Calculated properties

Q: What does rev-vdW-DF2 give for ZrSnTe10 in No. 38 (remark: doubtful: the cell and its end members may not have kept one structure)?
A: The mixing energy relative to ZrTe5 and SnTe5 in the Cmcm structure is 16.18 meV/atom.

Task: estimate the DFT (r2SCAN) result for Ba2Mg12Si7 in No. 147.
Answer: shear elastic modulus 42.9 GPa, Young modulus 101 GPa, Poisson's ratio ν 0.18, theoretical density 2.72 g cm⁻³, inverse volume compressibility 52.8 GPa and universal anisotropy factor AU 0.05

Q: What does DFT (r2SCAN) give for MnCoZn2 in I4/mmm?
A: The maximum local spin magnetic moment μ_spin within a sphere is 3.38 Bohr magnetons.

Task: estimate the DFT (r2SCAN) result for Y3MgO in No. 221.
Answer: Vzz at the Y nucleus -2.01 ×10²¹ V/m², η of the EFG at Y 0.00, Vzz at the Mg nucleus 0.00 ×10²¹ V/m² and Vzz at the O nucleus 0.00 ×10²¹ V/m²

Q: What does HISS give for Bi3AsSe6 in No. 160 (+2% equibiaxial strain in (0001), other strain components zero)?
A: The theoretical minimum direct band gap is 0.669 eV.

Task: estimate the DFT (r2SCAN) result for Sr2GaNbO6 in No. 87.
Answer: r2SCAN band gap without spin-orbit coupling 3.90 eV
Experimentally, it has a band gap of 3.8 eV (powder, diffuse reflectance).

Task: estimate the r2SCAN+rVV10 and r2SCAN result for BaSr2CaSb2O in No. 107.
Answer: square of the largest thickness-shear coupling factor k 10.9 %, maximum clamped-film piezoelectric constant e31,f 0.74 C/m2 and maximum energy harvesting figure of merit 3.5 GPa

Task: estimate the DFT (r2SCAN) result for Ir2HfGa in No. 139.
Answer: interband contribution to ε2 at 3 eV 22 and interband contribution to ε2 at 5 eV 13

Task: estimate the r2SCAN+rVV10 result for C8H10Cl2MnN4O2 in C2/c.
Answer: electron effective mass along [010] 4.0 m_e, electron effective mass at 19° from the normal to the ab plane 7.0 m_e and electron effective mass in a direction tilted 19 degrees from the a axis 39 m_e

Q: What does hybrid DFT (HSE06) give for Pb3CuSbSe5 in No. 156?
A: The mean atomic volume is 27 Å³/atom.

Task: estimate the r2SCAN+rVV10 result for a neutral vacant tellurium site (Va_Te) in SnSb2Te4 in No. 166 (Te-rich growth conditions, 6c site at fractional coordinates (0, 0, 0.13)).
Answer: change in total magnetic moment 0.0 Bohr magnetons

Q: What does DFT (r2SCAN) give for CsHF in No. 12 (+0.75% uniaxial deformation along [100])?
A: The lowest zone-center optical phonon frequency (negative if imaginary) is 34.00 cm-1, the ε∞ (isotropic average) is 2.054 and the directionally averaged long-wavelength refractive index is 1.433.

Task: estimate the DFT (r2SCAN) result for 3R-CaGe2.
Answer: mean atomic volume 24 Å³/atom

Task: estimate the r2SCAN+SOC result for MgNi8 in I4/mmm.
Answer: total spin magnetisation (μ₀M_spin) 0.55 T

Task: estimate the DFT (LDA) result for orthorhombic Mo2C.
Answer: ΔEf -0.2 eV per atom
When it is measured, the formation enthalpy is -52.3 kJ/mol (orthorhombic, 298 K).

Task: estimate the DFT (r2SCAN) result for TaFe2B in No. 63.
Answer: plasma energy ħω_p 1.95 eV, Fermi velocity vF (rms) 1.72 ×10⁵ m/s, ρ·λ 25.2 ×10⁻¹⁶ Ω m², smallest intraband plasma frequency 1.13 eV, ωp,max 2.27 eV and product of bulk resistivity and mean free path (ρ0λ) along the optimal axis 19.0 ×10⁻¹⁶ Ω m²

Task: estimate the HSE06 with spin-orbit coupling result for rock-salt MgS in Fm-3m.
Answer: electron density-of-states effective mass on the n side 0.76 m_e and theoretical Eg^dir − Eg 1.02 eV

Task: estimate the r2SCAN+rVV10 with HSE06 band edges result for P42/mnm MgF2(101) on P21 Te2O5(001).
Answer: barrier height for holes going from the film to the substrate -2.33 eV and barrier height for electrons going from the substrate to the film 3.97 eV

Task: estimate the PET-OMat-S (machine-learned potential) result for ZnAl2S4 in No. 111.
Answer: mean atomic volume 21 Å³/atom
As measured, ZnAl2S4 (Fd-3m) has a volume of 17.88 Å³/atom (diffraction).

Task: estimate the r2SCAN+U result for 6H-perovskite Ba3NiRu2O9 (at a temperature of 600 K).
Answer: κL ∥ a (within one 100 nm grain) 1.8 W/m·K, phonon thermal conductivity in the b direction inside one 100 nm grain 1.8 W/m·K and lattice thermal conductivity κL of an individual 100 nm crystallite along the c axis 1.7 W/m·K

Task: estimate the DFT (r2SCAN) result for ScGa2AlO6 in C2/c.
Answer: specific isochoric heat capacity cv at T = 298 K 0.580 kJ/(kg K)

Q: What does hybrid DFT (HSE06) give for NpIn3 in No. 221?
A: The mean atomic volume is 25 Å³/atom.

Task: estimate the DFT (r2SCAN) result for Sr2Au3InAl4 in P-4m2.
Answer: absolute value of the nuclear quadrupole coupling constant of indium 223 MHz and highest nuclear quadrupole resonance frequency of indium 37.2 MHz

Task: estimate the r2SCAN+U+rVV10 result for Rb3Fe2Cl9 in No. 164.
Answer: electron band mass 3.10 m_e

Q: What does DFT (r2SCAN) give for Y4PtPS2 in P2/m?
A: The shear elastic modulus is 45.4 GPa, the Young modulus is 116 GPa, the Poisson's ratio ν is 0.28, the theoretical density is 5.94 g cm⁻³, the inverse volume compressibility is 86.1 GPa and the universal anisotropy factor AU is 0.70.

Q: What does derived from AMSET without the carriers' screening of phonons (r2SCAN's bands fitted to HSE06's, with spin-orbit coupling), and from the phonons' Boltzmann equation (r2SCAN+rVV10) give for ZnInSbTe in R3m?
A: The peak p-type ZT at 600 K with the lattice thermal conductivity scaled from 300 K is 0.175.

Task: estimate the r2SCAN+U result for RaVF6 in No. 12.
Answer: electron effective mass along [010] 10 m_e, mn* at 14° to the bc-plane normal 11 m_e and electron effective mass along a direction 14° from [001] 24 m_e

Task: estimate the r2SCAN+U+rVV10 result for NH4CuPO4·H2O in No. 14.
Answer: Vzz at the N nucleus 0.59 ×10²¹ V/m², η of the EFG at N 0.75, absolute value of the nuclear quadrupole coupling constant of nitrogen 0.289 MHz, highest nuclear quadrupole resonance frequency of nitrogen 0.271 MHz, Vzz at the Cu nucleus -15.5 ×10²¹ V/m² and η of the EFG at Cu 0.26

Task: estimate the DFT (r2SCAN) result for LaRhSn in No. 12.
Answer: La 5d PDOS per atom integrated over occupied states 2.1, EF-referenced center of mass of the occupied La 5d partial DOS -2.79 eV, La 4f PDOS per atom integrated over occupied states 0.2, EF-referenced center of mass of the occupied La 4f partial DOS -2.17 eV, Rh 4d PDOS per atom integrated over occupied states 8.4 and EF-referenced center of mass of the occupied Rh 4d partial DOS -2.87 eV

Task: estimate the DFT (r2SCAN) result for YCuGa in No. 187.
Answer: position of the reflectivity dip 410 nm and R_min at the reflectivity dip 29 %

Task: estimate the DFT (r2SCAN) result for CdCrPa2O8 in No. 82.
Answer: saturation magnetic polarisation Js 0.15 T

Q: What does r2SCAN+rVV10 give for LiCl (100) [Fm-3m] on CuBS2 (101) [I-42d]?
A: The work per unit area to separate the interface into two free surfaces is 0.35 J m-2, the d_min (film–substrate) is 2.37 angstrom and the interface dipole potential is -1.43 eV.